Simulation summary

1. ErSCl [Pmmn, #59]: r2SCAN+rVV10 ΔE<sub>f</sub> -2.55 eV atom⁻¹
2. MgFeGeO4 [Imma]: r2SCAN+U Θ<sub>CW</sub> -67 K
3. PbYAgS3 [C2/m]: DFT (r2SCAN) electric field gradient (EFG) V<sub>zz</sub> at silver nuclei -6.09 ×10²¹ V/m², asymmetry parameter of the electric field gradient at Ag 0.09, electric field gradient (EFG) V<sub>zz</sub> at lead nuclei 14.4 ×10²¹ V/m², asymmetry parameter of the electric field gradient at Pb 0.28, electric field gradient (EFG) V<sub>zz</sub> at yttrium nuclei 0.90 ×10²¹ V/m², asymmetry parameter of the electric field gradient at Y 0.69
4. Sn<sub>7</sub>Ir<sub>5</sub> [I4mm, #107], at a temperature of 600 K: DFT (r2SCAN) phonon frequency at 50% of cumulative κ<sub>lat</sub> (grain size 100 nm) 45 cm⁻¹, phonon frequency at 90% of cumulative κ<sub>lat</sub> (grain size 100 nm) 107 cm⁻¹
5. Al<sub>9</sub>Cu<sub>2</sub>Sr<sub>3</sub> [Immm, #71]: DFT (r2SCAN) C<sub>abs</sub>/V of a small sphere in water (400–700 nm) 14 μm²/μm³, C<sub>abs</sub>/V of a small sphere in water (700–1350 nm) 5.0 μm²/μm³
6. Cs4CePm3S8 [R-3m]: r2SCAN+rVV10 m<sub>e</sub>* (DOS) 0.88 m_e, effective density of states for electrons at room temperature 2.1e+19 cm^-3, energy difference from the first conduction band to the next with the same spin 0.00 eV, energy offset to the CBM of the other spin channel 0.02 eV, density of states effective mass of holes 15 m_e, effective valence band density of states (300 K) 1.4e+21 cm^-3
7. Tl2Ag2HgZn3As4Se12 [P1], (101) surface: DFT (r2SCAN) γ<sub>surf</sub> 0.34 J/m²
8. AuTi<sub>2</sub>ScN [P4/mmm, #123]: DFT (r2SCAN) partial DOS of Sc 3d states at E<sub>F</sub> per eV and Sc atom 0.22, partial DOS of Ti 3d states at E<sub>F</sub> per eV and Ti atom 0.54, partial DOS of Au 5d states at E<sub>F</sub> per eV and Au atom 0.059, partial DOS of N 2p states at E<sub>F</sub> per eV and N atom 0.024
9. Ga<sub>4</sub>MgO<sub>7</sub> [C2/c, #15], at a temperature of 300 K: DFT (r2SCAN) phonon thermal conductivity along the a axis 6.0 W/(m·K), b-direction phonon thermal conductivity k<sub>ph</sub> 4.5 W/(m·K), lattice part of the thermal conductivity along c 8.6 W/(m·K)
10. L-SbOF: r2SCAN+rVV10 mean on-site force constant Φ<sub>ii</sub> of Sb 301 N/m, mean on-site force constant Φ<sub>ii</sub> of O 208 N/m, mean on-site force constant Φ<sub>ii</sub> of F 105 N/m
11. Ni<sub>9</sub>SiSb<sub>2</sub> [P4/mmm, #123]: DFT (r2SCAN) ΔE<sub>f</sub> -0.19 eV atom⁻¹
12. Lu3Bi3Al2N [Fmm2]: HISS (remark: doubtful: it relaxed to a cell whose proportions differ from the given one's by over 8%) atomic volume 27.1 A^3/atom
13. SrAlRuO6 [P312], at 300 K: DFT (r2SCAN) median mean free path of heat-carrying phonons 12 nm, median heat-carrier speed 3.1 km/s, thermal-conductivity-weighted median phonon lifetime 4.1 ps
14. GeSiO<sub>4</sub> [Cmmm, #65], temperature: 300, grain: 20: DFT (r2SCAN) lattice thermal conductivity along [001] at room temperature obtained by solving the BTE with r2SCAN force constants 70.01 W/(m·K)
15. AlPt<sub>15</sub>Mg<sub>4</sub> [P4/mmm, #123]: DFT (r2SCAN) Re(ε) at 633 nm -3.4, imaginary part of the dielectric function at 633 nm 27
16. SnBaAs<sub>2</sub> [I4/mcm, #140]: r2SCAN+rVV10 electric field gradient (EFG) V<sub>zz</sub> at barium nuclei 11.5 ×10²¹ V/m², asymmetry parameter of the electric field gradient at Ba 0.00, Ba quadrupolar coupling constant C<sub>Q</sub> (absolute value) 65.8 MHz, highest zero-field quadrupole resonance frequency of the Ba nuclei 32.9 MHz, asymmetry parameter of the electric field gradient at Sn 0.00
17. Fe2VAl [Fm-3m], temperature: 300, grain: 50: hybrid DFT (HSE06) highest principal lattice thermal conductivity at room temperature from the Peierls–Boltzmann equation with the HSE06 hybrid functional 104.89 W/(m·K), κ<sub>L</sub>,avg (300 K, isotopically pure, BTE, HSE06) 117.79 W/(m·K), 4ph share of the total scattering rate of heat-carrying phonons at room temperature (HSE06 phonon BTE) 7.0 %, HSE06 BTE mean free path Λ<sub>50</sub> at 50% thermal conductivity accumulation at room temperature 77.3 nm, 300 K lattice thermal conductivity (LTC) along a from the Peierls–Boltzmann equation using HSE06 104.89 W/(m·K), b-axis lattice thermal conductivity at room temperature (HSE06, phonon BTE) 104.89 W/(m·K) [expt.: thermal conductivity = 26 W/(m K) (polycrystal, 300 K, less the electrons' part, laser flash and 3-omega)]
18. Zn<sub>6</sub>Pt<sub>3</sub>La<sub>2</sub> [P-62m, #189]: DFT (r2SCAN) color coordinate L* 82, CIELAB a* (+ red, − green) 1, b* 7, C* (CIELAB color) 7
19. IrRh<sub>4</sub>Mo [Cmmm, #65]: DFT (r2SCAN) K<sub>0</sub> 293 GPa
20. Ag<sub>2</sub>CuP [I4/mmm, #139]: r2SCAN+rVV10 atomic volume 17.6 A^3/atom
21. Sc<sub>5</sub>CO<sub>5</sub> [C2/m, #12]: DFT (r2SCAN) reflectance at 450 nm 19 %, reflectance at 550 nm 12 %, reflectance at 633 nm 8 %, reflectance at 650 nm 8 %
22. SrLaAgSe3 [Cmcm]: r2SCAN+rVV10 (remark: has imaginary modes) min. phonon freq. (imag. as negative) -23 cm⁻¹, maximum phonon frequency 201 cm⁻¹, maximum ω<sub>LO</sub>(Γ) 201 cm⁻¹
23. GaS [R-3m, #166]: r2SCAN+rVV10 lattice contribution to the thermal conductivity along a at room temperature (Boltzmann transport, r2SCAN functional) 33.34 W/(m·K), BTE-calculated b-direction phonon thermal conductivity κ<sub>ph</sub> at room temperature in r2SCAN 33.34 W/(m·K), lattice thermal conductivity along [001] at room temperature obtained by solving the BTE with r2SCAN force constants 2.78 W/(m·K), phonon MFP at 50% of cumulative κ<sub>L</sub> at room temperature from the Boltzmann transport equation with r2SCAN 99.9 nm, mean κ<sub>lat</sub> at room temperature with no phonon–isotope scattering (r2SCAN phonon BTE) 24.34 W/(m·K), four-phonon contribution to the total scattering rate of heat-carrying phonons at room temperature (BTE, r2SCAN) 10.0 % [expt.: GaS (P63/mmc): thermal conductivity = 10 W/(m K) (single crystal, in the basal plane, 295 K, steady-state heat flow)]
24. rocksalt AlN, -1% strain applied along the [110] axis: DFT (r2SCAN) atomic volume 8.1 A^3/atom [expt.: unstrained AlN (P63mc): volume = 10.43 Å³/atom (diffraction)]
25. Au<sub>3</sub>K<sub>2</sub>CsP<sub>2</sub> [R-3m, #166]: r2SCAN+rVV10 ΔE<sub>f</sub> -0.58 eV atom⁻¹
26. Cu<sub>4</sub>BaGe<sub>2</sub> [Cmmm, #65]: DFT (r2SCAN) imaginary part of the interband dielectric function at 0.5 eV 32, imaginary part of the interband dielectric function at 0.75 eV 21, imaginary part of the interband dielectric function at 1 eV 13, imaginary part of the interband dielectric function at 1.25 eV 10, imaginary part of the interband dielectric function at 1.5 eV 12, imaginary part of the interband dielectric function at 2 eV 14
27. Zn9In3Ga2 [Immm]: DFT (r2SCAN) occupation n_4s per Ga atom 1.6, occupied Ga 4s band center relative to the Fermi level -6.27 eV, occupation n_4p per Ga atom 2.9, occupied Ga 4p band center relative to the Fermi level -3.71 eV
28. LaAu2Sn2 [P4/nmm]: OFR2 calculated bandgap 0.00 eV
29. AlMgLa<sub>3</sub>S<sub>7</sub> [P6<sub>3</sub>, #173], electrons as charge carriers: r2SCAN + SOC thermopower at 600 K for a doping level of 1e+18 cm⁻³ -625 μV K⁻¹, thermopower at 600 K for a doping level of 1e+19 cm⁻³ -427 μV K⁻¹, thermopower at 600 K for a doping level of 1e+20 cm⁻³ -232 μV K⁻¹, thermopower at 600 K for a doping level of 1e+21 cm⁻³ -59 μV K⁻¹
30. PdIr<sub>2</sub>Mg<sub>8</sub> [Immm, #71]: DFT (r2SCAN) product of resistivity and electron mean free path along the least favourable axis 19.4 ×10⁻¹⁶ Ω m²
31. La4GeSiN [Cmcm]: DFT (r2SCAN) density of states at the Fermi level 0.46 per eV per atom
32. YCu3O2(SeO3)2Cl [Pmmn]: r2SCAN+U with independent particles and r2SCAN+U's gap, at long wavelengths static birefringence Δn (IPA) 0.066, n(0) (IPA) 2.07